Crystal; Symmetry; Method; Remark; Result; measured
orthorhombic BaLaAgS3; #63; HSE06; -; "computed lowest direct bandgap 2.96 eV; computed fundamental gap including spin–orbit effects 2.66 eV"; -
SrCa3Se4; P4/mmm; HSE06; -; "computed lowest direct bandgap 2.98 eV; computed fundamental gap including spin–orbit effects 2.83 eV; computed minimum direct band gap with spin-orbit coupling 2.83 eV"; -
Ba2TiGe2O8; Cmm2; BLYP; -; computed lowest direct bandgap 3.73 eV; -
monoclinic Ba2CdUO6; #12; HSE06; -; "computed lowest direct bandgap 3.64 eV; computed fundamental gap including spin–orbit effects 3.35 eV; computed minimum direct band gap with spin-orbit coupling 3.36 eV"; -
triclinic C36H34N2NiO6; #2; HSE06; -; computed lowest direct bandgap 2.85 eV; -
rhombohedral CsNa2SbCl6; #146; HSE06; -; "computed lowest direct bandgap 4.57 eV; computed fundamental gap including spin–orbit effects 4.24 eV; computed minimum direct band gap with spin-orbit coupling 4.29 eV"; -
β-tellurium dioxide; -; GW (G0W0 from r²SCAN); -; "computed lowest direct bandgap 4.42 eV; Z(VBM) 0.78; Z(CBM) 0.82; computed fundamental gap including spin–orbit effects 4.34 eV; computed minimum direct band gap with spin-orbit coupling 4.37 eV"; optical gap = 3.7 eV (optical absorption)
triclinic Rb4SnGeSe6; #1; HSE06; -; "computed lowest direct bandgap 2.80 eV; computed fundamental gap including spin–orbit effects 2.70 eV; computed minimum direct band gap with spin-orbit coupling 2.77 eV"; -
ilmenite silver antimonate; -; HSE06; -; "computed lowest direct bandgap 1.85 eV; computed fundamental gap including spin–orbit effects 1.79 eV; computed minimum direct band gap with spin-orbit coupling 1.81 eV"; "optical gap = 2.5 eV (at room temperature, by spectroscopic ellipsometry, on a pressed pellet); AgSbO3 (Fd-3m): band gap = 2.3 eV (powder, spectroscopic ellipsometry)"
rhombohedral Mg3P2 (magnesium phosphide); #167; HSE06; -; "computed lowest direct bandgap 1.90 eV; computed fundamental gap including spin–orbit effects 1.90 eV"; Mg3P2 (Ia-3): band gap = 1.6 eV (approximate value)
triclinic C6H5IN2O2; #2; r²SCAN+rVV10; -; "computed lowest direct bandgap 1.60 eV; computed fundamental gap including spin–orbit effects 1.54 eV"; -
triclinic Pr6CoBr10; #2; HSE06; 4f levels left out; computed lowest direct bandgap 0.82 eV; -
orthorhombic CsLiP2O6; #43; HSE06; -; "computed lowest direct bandgap 7.29 eV; computed fundamental gap including spin–orbit effects 7.29 eV"; -
beta-cadmium diphosphide; -; HSE06; -; "computed lowest direct bandgap 2.30 eV; computed fundamental gap including spin–orbit effects 2.12 eV"; band gap = 2.06 eV (single crystal, 300 K), band gap = 2.02 eV (single crystal, 293 K)
C6H8Ag5N3O11S2; C2/m; HSE06; -; "computed lowest direct bandgap 3.41 eV; computed fundamental gap including spin–orbit effects 3.35 eV"; -
hexagonal plutonium trihydride; #194; HSE06; -; computed lowest direct bandgap 1.08 eV; -
monoclinic NaPtVO5; #15; HSE06; -; computed lowest direct bandgap 0.36 eV; -
trigonal Tl2TiF6; #164; r2SCAN; -; "computed lowest direct bandgap 4.23 eV; computed fundamental gap including spin–orbit effects 4.11 eV"; -
cubic RbAu (rubidium auride); #216; HSE06+D3; -; "computed lowest direct bandgap 3.40 eV; computed fundamental gap including spin–orbit effects 3.33 eV; volumetric mass density 4.18 g/cc; E_hull (compound itself excluded from the hull) 334 meV per atom"; RbAu (CsCl type, Pm-3m): density = 6.78 g/cm³
Be2Sn2AsP3; C2; GW (G0W0 from r²SCAN); -; "computed lowest direct bandgap 1.77 eV; Z(VBM) 0.78; Z(CBM) 0.79; computed fundamental gap including spin–orbit effects 1.63 eV; computed minimum direct band gap with spin-orbit coupling 1.74 eV"; -
trigonal PbHgCdF6; #163; HSE06; -; "computed lowest direct bandgap 4.42 eV; computed fundamental gap including spin–orbit effects 3.77 eV; computed minimum direct band gap with spin-orbit coupling 4.34 eV"; -
K3AcNb2O8; P-3m1; HSE06; -; "computed lowest direct bandgap 5.68 eV; computed fundamental gap including spin–orbit effects 5.63 eV; computed minimum direct band gap with spin-orbit coupling 5.66 eV"; -
hexagonal ordered LaI1.5Cl1.5; #174; HSE06; -; "computed lowest direct bandgap 3.85 eV; computed fundamental gap including spin–orbit effects 3.55 eV; computed minimum direct band gap with spin-orbit coupling 3.55 eV"; -
tetragonal DyErO2Br2; #99; HSE06; 4f levels left out; computed lowest direct bandgap 5.56 eV; -